DFT results

compound; symmetry; system; method; remark; result; measured
La3YZr4O14; R-3m, #166; hole carriers; r2SCAN with spin–orbit coupling; -; "maximum power factor divided by relaxation time at room temperature 26 ×10¹⁰ W/(m K² s); maximum power factor divided by relaxation time at 600 K 30 ×10¹⁰ W/(m K² s); maximum power factor divided by relaxation time at 900 K 28 ×10¹⁰ W/(m K² s)"; -
BaHg2Br6; C2/c; -; r2SCAN+rVV10; -; "average Ba Bader charge 1.58 e; average Hg Bader charge 0.72 e; average Br Bader charge -0.50 e"; -
CuZn2Al (100); Pmmn, #59; 6.4 Å thin film; r2SCAN+rVV10; -; surface energy σ 0.86 J/m^2; -
Ca2Au3Zn6; P31m, #157; -; DFT-r2SCAN; -; "unit-cell edge length a 7.714 Å; c-axis lattice parameter 4.106 Å"; -
La2Au2Sb; P4/mbm, #127; -; r2SCAN+rVV10; -; "average La Bader charge 1.57 e; average Au Bader charge -1.19 e; average Sb Bader charge -0.77 e"; -
CdAlSbSe; R3m; -1% biaxial strain in the (0001) plane; DFT-HSE06; -; "unit-cell edge length a 4.308 Å; c-axis lattice parameter 21.38 Å; ρ_calc 4.931 g/cm^3; avg. NN distance rNN 2.548 Å; shortest bond length from Al to its first coordination sphere 2.430 Å; distance from aluminum to the furthest atom in its first coordination sphere 2.640 Å"; -
C20H17N3O3; P1; -; DD-RSH-CAM; -; calculated Eg^dir 5.842 eV; -
Sr3TiNb4O15; Pc; -; DFT-HSE06; -; calculated band gap Eg 3.65 eV; -
iron tetraboride (FeB4); Pnnm, #58; +3% (001) biaxial strain; DFT-r2SCAN; -; "unit-cell edge length a 4.650 Å; b lattice parameter 5.411 Å; c-axis lattice parameter 2.947 Å; ρ_calc 4.438 g/cm^3; avg. NN distance rNN 1.794 Å; shortest bond length from B to its first coordination sphere 1.734 Å"; FeB4 (orthorhombic Pnnm): a = 4.579, b = 5.298, c = 2.999 Å (single crystal X-ray diffraction, on the paper's own axes)
TlPuS2; P6_3/mmc, #194; -; r2SCAN+rVV10; -; absolute local spin moment on Pu including SOC 4.54 μB; -
MgAl5; P1; -; DFT-r2SCAN; -; "C44 32.6 GPa; C55 27.4 GPa; C66 19.7 GPa; C14 4.0 GPa; C15 0.7 GPa; C16 -1.0 GPa"; -
CdZn2TeSe2; Cm, #8; -; DFT-PBEsol; doubtful; static dielectric constant ε0 11.3; -
Ti5Co6Pd; Cmmm, #65; -; DFT-r2SCAN; -; magnetic moment per atom 0.00 μ_B/atom; -
RuCu8; I4/mmm, #139; -; PET-MAD-S 1.6 (machine-learned potential); -; lowest zone-center optical phonon frequency (negative if imaginary) 132.7 cm⁻¹; -
Mn3Al10 (10-10); P6_3/mmc, #194; -; DFT-r2SCAN; -; E_vac − EF 4.52 eV; -
CaNi5Al7; Imm2, #44; -; DFT-r2SCAN; -; D(EF) 0.49 per eV per atom; -
Rb2PdN2O4Cl2 (001); Cmce, #64; 11.6 Å thin film; DFT-HSE06; -; surface energy σ 0.04 J/m^2; -
Sr(AsF6)2; Pm-3m; -; r2SCAN shifted to the HSE06 gap; -; "RI (long-wavelength limit) 1.38; optical permittivity ε_opt 1.89; n at 589 nm 1.38; νd 94; photon energy hν at the 1 per micron onset of direct absorption 8.10 eV; calculated absorption onset energy minus bandgap 0.84 eV"; -
RuCo2Ni3Al6; Pmm2, #25; -; DFT-r2SCAN; -; "unit-cell edge length a 2.936 Å; b lattice parameter 5.763 Å; c-axis lattice parameter 8.468 Å"; -
Tl2Hg2PdCl8; C2/m, #12; -; r2SCAN with spin–orbit coupling; -; "spin-splitting energy ΔE (VB) 0.00 meV; spin-splitting parameter α of the valence band 0.00 eV Å; SOC-induced conduction-band spin splitting 0.00 meV; spin-splitting parameter α of the conduction band 0.00 eV Å"; -
YMg4Ga2; Cmmm, #65; -; DFT-r2SCAN; -; "unscreened Drude plasma frequency ħω_p 5.32 eV; lowest principal unscreened plasma frequency 5.17 eV; lowest plasmon frequency 12.70 eV; LSPR quality factor −ε′/ε″ (λ = 633 nm) 0.28; opaque-surface solar absorptance α_sol 33 %; daylight transmittance of a 10 nm film 18 %"; -
GeSi7C2; Cm, #8; -; DFT-r2SCAN; -; mean Ge-site bond distance (CN = 4) 2.171 Å; -
half-Heusler MgCuSn; -; -; DFT-r2SCAN; -; "average vibrational frequency of the magnesium atoms 212 cm⁻¹; average vibrational frequency of the copper atoms 150 cm⁻¹; average vibrational frequency of the tin atoms 113 cm⁻¹"; -
strontium aluminum niobate (Sr2AlNbO6); Fm-3m, #225; -; r2SCANh; -; "optical permittivity ε_opt 4.06; lowest zone-centre optical mode frequency 55 cm⁻¹; highest Γ-point phonon frequency including LO–TO splitting 864 cm⁻¹"; -
Ga4BSb5; Imm2, #44; -; DFT-r2SCAN; -; "lowest zone-center optical phonon frequency (negative if imaginary) 51.33 cm⁻¹; direction-averaged lattice contribution to the thermal conductivity at room temperature 21.26 W/(m·K); average lattice thermal conductivity of the isotopically pure crystal at room temperature 21.72 W/(m·K)"; -
ScZn2NiB; P4/mmm; -; DFT-r2SCAN; -; average DOS within approximately ±0.2 eV of the Fermi level 0.353 states/eV per atom; -
strontium lithium aluminum nitride (LiSrAl3N4); P-1, #2; -; HSE06+D3; -; enthalpy of formation -1.38 eV per atom; -
K2S; Amm2; -; r2SCAN+rVV10; -; "shear modulus of elasticity 11 GPa; modulus of elasticity 28 GPa"; -
Pt2PdGa; Fmmm, #69; -; DFT-r2SCAN; -; "minimum Pd–Ga interatomic distance 2.53 Å; minimum Pt–Ga interatomic distance 2.53 Å"; -
AgAuAl2O4; P-6m2, #187; -; DFT-r2SCAN; -; mean atomic volume 11.1 A^3/atom; -
alpha-PbO; P4/nmm; -; r2SCAN+rVV10; without LO-TO splitting; top zone-centre optical mode 421 cm⁻¹; -
CrSb(SeO3)4; P21/c; -; r2SCAN+U; -; "average Bader volume of Cr 7.6 Å3; average Bader volume of Sb 8.9 Å3; average Bader volume of Se 16.0 Å3; average Bader volume of O 14.9 Å3"; -